Calculated properties

## TlFe(SeO4)2 [P-3m1]
r2SCAN results
maximum local magnetic moment: 3.94 μ_B
magnetization: 0.00 T
FM stabilisation energy against the most favourable competing order: -14.5 meV per magnetic atom

## CuNiF6 [P-1]
HSE06 results
calculated E_gap: 1.89 eV

## Al3P2As [#156]
LDA results
E_form: -0.55 eV per atom

## LiGa2Te2Cl3 [#44]
r2SCAN results
density ρ: 3.65 g/cm^3
decomposition energy (negative if stable): 62 meV/atom
cohesive energy per atom: 3.07 eV per atom

## PdAsS [Pmn21]
linear response in PBEsol results
λ_ep: 0.53

## K2SrCu [R-3m]
PBEsol results
volume: 47.5 Å^3/atom

## InSb-I, P = 2 GPa
PBE results
remark: without LO-TO splitting
top zone-centre optical mode: 177 cm⁻¹
experiment: InSb (F-43m) at ambient pressure: highest zone-centre phonon = 179.5 cm⁻¹ (300 K, THz-TDS and far-FTIR reflectivity)

## Li2GeO3 [#169]
r2SCAN results
E_form: -2.12 eV per atom

## Y6NiI10 [#2]
r2SCAN+rVV10 results
magnetic moment per atom: 0.00 μB/atom

## InGaNAs [P3m1], (11-20) surface, 5.6 Å film
PBEsol results
surface electron affinity χ: 4.70 eV

## ordered Sn0.5Ge0.5O2 [#65], (001)-plane biaxial strain: -2%
PET-OMat-S (machine-learned potential) results
lowest optical-branch frequency at the BZ center (negative for an imaginary mode): 90.15 cm⁻¹

## Ge: germanium with 2 C and 1 P added, and 4 Ge removed, in charge state +1, structure 2e04db
r2SCAN results
relative energy (starting structure = 0): -0.57 eV